{"formula": "(100) tetragonal Pt2NiZn surface", "sg": "I4/mmm", "case": "7.8 Å thick layer", "xc": "PBEsol+DMFT", "Sommerfeld parameter γ [mJ/(mol K²)]": 26.636}
{"formula": "tetragonal Ru5CoNi2", "sg": "I4/mmm", "xc": "PBEsol+DMFT", "Sommerfeld parameter γ [mJ/(mol K²)]": 56.640}
{"formula": "trigonal Ta3MoN2", "sg": "P3m1", "xc": "PBEsol+DMFT", "Sommerfeld parameter γ [mJ/(mol K²)]": 7.782}
{"formula": "rhombohedral Ti2Se3", "sg": "R-3c", "case": "-0.5% (0001) biaxial strain", "xc": "PBEsol+DMFT", "Sommerfeld parameter γ [mJ/(mol K²)]": 16.885}
{"formula": "hexagonal CdMoN2", "sg": "P63mc", "case": "uniaxially strained by -1.5% along [0001]", "xc": "PBEsol+DMFT", "Sommerfeld parameter γ [mJ/(mol K²)]": 1.008}
{"formula": "LiMoOsAl", "sg": "F-43m", "case": "(110) surface, 4.3 Å film", "xc": "PBEsol+DMFT", "Sommerfeld parameter γ [mJ/(mol K²)]": 6.764}
{"formula": "L12 titanium trialuminide (TiAl3)", "sg": "Pm-3m", "xc": "PBEsol+DMFT", "Sommerfeld parameter γ [mJ/(mol K²)]": 5.776}
{"formula": "tetragonal Co2B (dicobalt boride)", "sg": "I4/mmm", "xc": "PBEsol+DMFT", "Sommerfeld parameter γ [mJ/(mol K²)]": 18.900, "observed": "Co2B (I4/mcm): Sommerfeld coefficient = 13.401 mJ/(mol K²)"}
{"formula": "orthorhombic VAlFe2", "sg": "F222", "xc": "PBEsol+DMFT", "Sommerfeld parameter γ [mJ/(mol K²)]": 28.696}
{"formula": "orthorhombic Cu2Ta3NbSb6", "sg": "Fmm2", "xc": "PBEsol+DMFT", "Sommerfeld parameter γ [mJ/(mol K²)]": 16.44}
{"formula": "cubic niobium nitride (NbN)", "case": "pressure: 1.5 GPa", "xc": "PBEsol+DMFT", "Sommerfeld parameter γ [mJ/(mol K²)]": 2.374, "observed": "NbN (phase not stated) at ambient pressure: Sommerfeld coefficient = 2.6 mJ/(mol K²) (low-temperature specific heat)"}
{"formula": "orthorhombic Ni3P (trinickel phosphide)", "sg": "Cmcm", "case": "(001) slab, 6.6 Å thick layer", "xc": "PBEsol+DMFT", "Sommerfeld parameter γ [mJ/(mol K²)]": 7.248}
{"formula": "C54 titanium digermanide (TiGe2)", "sg": "Fddd", "case": "-0.5% (010) biaxial strain", "xc": "PBEsol+DMFT", "Sommerfeld parameter γ [mJ/(mol K²)]": 2.856}
{"formula": "Hf2Mn3Ga", "sg": "R-3m", "case": "at 20 GPa", "xc": "PBEsol+DMFT", "Sommerfeld parameter γ [mJ/(mol K²)]": 17.466}
{"formula": "trigonal Co2NiPd3", "sg": "P3m1", "xc": "PBEsol+DMFT", "Sommerfeld parameter γ [mJ/(mol K²)]": 173.10}
{"formula": "hexagonal MnWP2", "sg": "P63/mmc", "xc": "PBEsol+DMFT", "Sommerfeld parameter γ [mJ/(mol K²)]": 38.612}
{"formula": "Y3Rh2ZnIn3", "sg": "P-62m", "xc": "PBEsol+DMFT", "Sommerfeld parameter γ [mJ/(mol K²)]": 11.781}
{"formula": "trigonal Ta2TiSi3C6", "sg": "P3m1", "xc": "PBEsol+DMFT", "Sommerfeld parameter γ [mJ/(mol K²)]": 14.80}
{"formula": "Ru2CoPt4Cu", "sg": "P4/mmm", "xc": "PBEsol+DMFT", "Sommerfeld parameter γ [mJ/(mol K²)]": 82.64}
{"formula": "tetragonal RhPt", "sg": "P4/nmm", "xc": "PBEsol+DMFT", "Sommerfeld parameter γ [mJ/(mol K²)]": 9.152}
{"formula": "tetragonal CoNi2Ga", "sg": "P4/mmm", "case": "uniaxially strained by -1% along [001]", "xc": "PBEsol+DMFT", "Sommerfeld parameter γ [mJ/(mol K²)]": 76.80}
{"formula": "orthorhombic NiSi (nickel monosilicide)", "sg": "Pmmn", "case": "shear strain of +4.5% between the [010] and [100] directions", "xc": "PBEsol+DMFT", "Sommerfeld parameter γ [mJ/(mol K²)]": 1.418, "observed": "unstrained NiSi (Pnma): Sommerfeld coefficient = 1.73 mJ/(mol K²)"}
{"formula": "monoclinic Sc2RuIrZn2", "sg": "Pm", "xc": "PBEsol+DMFT", "Sommerfeld parameter γ [mJ/(mol K²)]": 7.980}
{"formula": "VHf2SeS5", "sg": "Cm", "case": "at 3 GPa", "xc": "PBEsol+DMFT", "Sommerfeld parameter γ [mJ/(mol K²)]": 36.540}